{"compound": "hexagonal Ta2Nb2VN5", "space_group": "No. 187", "method": "PET-OMAD-S (machine-learned potential)", "remark": "without LO-TO splitting", "highest-frequency Γ mode without LO–TO splitting [1/cm]": 624}
{"compound": "monoclinic Sr3NF3", "space_group": "No. 11", "method": "HSE", "remark": "without LO-TO splitting", "highest-frequency Γ mode without LO–TO splitting [1/cm]": 443}
{"compound": "cubic Sr3BiBr3", "space_group": "No. 221", "method": "PET-OMAD-S+D3(BJ) (machine-learned potential)", "remark": "without LO-TO splitting", "highest-frequency Γ mode without LO–TO splitting [1/cm]": 166}
{"compound": "monoclinic K2CN2", "space_group": "No. 12", "method": "r²SCAN", "remark": "without LO-TO splitting", "highest-frequency Γ mode without LO–TO splitting [1/cm]": 2013}
{"compound": "CuAlCOCl4", "space_group": "P-1", "method": "r²SCAN+D3(BJ)", "remark": "doubtful: the cell may not be fully relaxed; without LO-TO splitting", "highest-frequency Γ mode without LO–TO splitting [1/cm]": 2162}
{"compound": "rhombohedral Bi2O3", "space_group": "No. 167", "method": "r²SCAN", "remark": "without LO-TO splitting", "highest-frequency Γ mode without LO–TO splitting [1/cm]": 534}
{"compound": "orthorhombic GaAl2PAs2", "space_group": "No. 44", "method": "GGA-PBEsol", "remark": "without LO-TO splitting", "highest-frequency Γ mode without LO–TO splitting [1/cm]": 424}
{"compound": "rhombohedral W2GaC", "space_group": "No. 160", "system": "+1.2% (0001) biaxial strain", "method": "GGA-PBEsol", "remark": "without LO-TO splitting", "highest-frequency Γ mode without LO–TO splitting [1/cm]": 664}
{"compound": "cubic TiAuZn2", "space_group": "No. 216", "method": "PET-MAD-S 1.6 (machine-learned potential)", "remark": "without LO-TO splitting", "highest-frequency Γ mode without LO–TO splitting [1/cm]": 225}
{"compound": "cubic MgHfNi4", "space_group": "No. 216", "method": "GGA-PBEsol", "remark": "without LO-TO splitting", "highest-frequency Γ mode without LO–TO splitting [1/cm]": 367}
{"compound": "tetragonal CBrN", "space_group": "No. 107", "method": "LDA", "remark": "without LO-TO splitting", "highest-frequency Γ mode without LO–TO splitting [1/cm]": 2206, "expt.": "CBrN (Pmmn): highest zone-centre phonon = 2190 cm⁻¹ (polycrystal, 78 K, Raman)"}
{"compound": "tetragonal XeF4", "space_group": "No. 87", "method": "rVV10", "remark": "without LO-TO splitting", "highest-frequency Γ mode without LO–TO splitting [1/cm]": 490}
{"compound": "tetragonal ScSbSe", "space_group": "No. 129", "method": "HISS+SOC", "remark": "without LO-TO splitting", "highest-frequency Γ mode without LO–TO splitting [1/cm]": 242}
{"compound": "orthorhombic ZrGe2", "space_group": "No. 63", "method": "r²SCAN", "remark": "without LO-TO splitting", "highest-frequency Γ mode without LO–TO splitting [1/cm]": 253}
{"compound": "tetragonal Cu2MgO4", "space_group": "No. 141", "method": "r²SCAN", "remark": "without LO-TO splitting", "highest-frequency Γ mode without LO–TO splitting [1/cm]": 708}
{"compound": "CsKWBr6", "space_group": "F-43m", "method": "PET-OMat-S (machine-learned potential)", "remark": "without LO-TO splitting", "highest-frequency Γ mode without LO–TO splitting [1/cm]": 200}
{"compound": "tetragonal Ba3MgAg2", "space_group": "No. 123", "method": "HSE", "remark": "without LO-TO splitting", "highest-frequency Γ mode without LO–TO splitting [1/cm]": 142}
{"compound": "orthorhombic Ca2RhCuGa", "space_group": "No. 44", "system": "at 2 GPa", "method": "PET-OMat-S (machine-learned potential)", "remark": "without LO-TO splitting", "highest-frequency Γ mode without LO–TO splitting [1/cm]": 227}
{"compound": "tetragonal NaAgGa2Te4", "space_group": "No. 82", "system": "-2.25% (001) biaxial strain", "method": "WC", "remark": "without LO-TO splitting", "highest-frequency Γ mode without LO–TO splitting [1/cm]": 213}
{"compound": "monoclinic Sm2SCl4", "space_group": "No. 15", "method": "r²SCAN", "remark": "without LO-TO splitting", "highest-frequency Γ mode without LO–TO splitting [1/cm]": 308}
{"compound": "tetragonal AgInTe2", "space_group": "No. 121", "system": "+0.5% (110) biaxial strain", "method": "GGA-PBEsol", "remark": "without LO-TO splitting", "highest-frequency Γ mode without LO–TO splitting [1/cm]": 211, "expt.": "unstrained AgInTe2 (I-42d): highest zone-centre phonon = 168 cm⁻¹ (far-infrared reflectivity)"}
{"compound": "tetragonal CaHfNi2", "space_group": "No. 123", "method": "PET-OMat-S (machine-learned potential)", "remark": "without LO-TO splitting", "highest-frequency Γ mode without LO–TO splitting [1/cm]": 191}
{"compound": "tetragonal Na2HfCl4Br2", "space_group": "No. 87", "method": "PET-OMAD-S (machine-learned potential)", "remark": "without LO-TO splitting", "highest-frequency Γ mode without LO–TO splitting [1/cm]": 300}
{"compound": "RuPt2AuAl2", "space_group": "P-4m2", "method": "GGA-PBEsol", "remark": "without LO-TO splitting", "highest-frequency Γ mode without LO–TO splitting [1/cm]": 346}